Calculated properties

FeHf<sub>6</sub>Sb<sub>2</sub> (space group P-62m) was studied in r2SCAN, where its rms Fermi velocity equals 2.93 10⁵ m/s.
Ac<sub>2</sub>GePt (space group Fm-3m) was studied in r2SCAN, where its density equals 10.55 g/cm3, its cohesive energy (E<sub>coh</sub>) equals 5.04 eV/atom and its electronic density of states at the Fermi level N(E<sub>F</sub>) equals 0.036 per eV per atom.
CuKNa<sub>2</sub>O<sub>2</sub> (space group I4mm) (at 4 GPa) was studied in LDA, where its volume equals 14.3 Å³ per atom.
Ra3SnO4(O2) (space group Pmmm) was studied in HSE06, where its volume equals 18.1 Å³ per atom.
Within r2SCAN+U, Ba3FeO5 (space group Cm) (remark: the magnetic order is undecided) is found to have a maximum magnetic moment on an individual atom of 3.21 μB, a net magnetization of 0.29 T and an energy by which FM order is favored over the best competing order of 1 meV per magnetic atom.
SrPbZrTiO6 (space group Pmm2) was studied in SCAN (remark: doubtful), where its effective mass of electrons equals 0.88 mₑ.
Within rVV10, a freestanding sheet of Cl<sub>4</sub>MnZn (space group C2/m) (thickness 1 layer) is found to have a cleavage energy E<sub>cl</sub> of 0.25 J/m2.
B<sub>5</sub>CLi (space group P2<sub>1</sub>2<sub>1</sub>2<sub>1</sub>) was studied in HSE06, where its theoretical E<sub>gap</sub> equals 2.24 eV.
PbCN2 (space group R-3m) was studied in LDA, where its volume equals 16.1 Å³ per atom. When PbCN2 (Pna21) is measured, the volume is 15.75 Å³/atom (diffraction).
Within revPBE, Al<sub>2</sub>CuNi (space group P4/mmm) is found to have a density of states N(E) averaged over approximately E<sub>F</sub> ± 0.2 eV of 0.240 states/eV per atom and a Fermi velocity averaged over the Fermi surface of 8.694 10⁵ m/s.
Within HSEsol, CdNa<sub>2</sub>S<sub>4</sub>Si (space group I-4) is found to have a theoretical min. direct gap of 4.05 eV, a density of 2.76 g/cm3 and an energy relative to the most stable decomposition products of 18 meV/atom.
Within r2SCAN, SrGa2AsH2 (space group P1) is found to have a density of 4.46 g/cm3, an energy relative to the most stable decomposition products of 41 meV/atom and a cohesive energy (E<sub>coh</sub>) of 3.00 eV/atom.
rock-salt SrTe (space group Fm-3m) was studied in PBEsol, where its lattice constant a equals 6.614 Å, its density equals 4.940 g/cm3, its mean nearest-neighbour distance equals 3.307 Å, its min. Te–1NN distance equals 3.307 Å and its distance from tellurium to the furthest atom in its first coordination sphere equals 3.307 Å. In the lab, it shows a = 6.66 Å (cF8) and a density of 4.83 g/cm³ (rock-salt).
Within PET-OMat-S (machine-learned potential), MoN<sub>2</sub>Ta (space group P6<sub>3</sub>/mmc) is found to have a ΔH<sub>f</sub> of -0.84 eV/atom.
A freestanding sheet of ClGaTe (space group Pnnm) (thickness 1 layer) was studied in HSE06@PBE, where its theoretical direct gap E<sub>g</sub>,dir equals 3.377 eV.
Within r2SCAN, Sr3Cu4As4 (space group Immm) is found to have a theoretical E<sub>gap</sub> of 0.00 eV.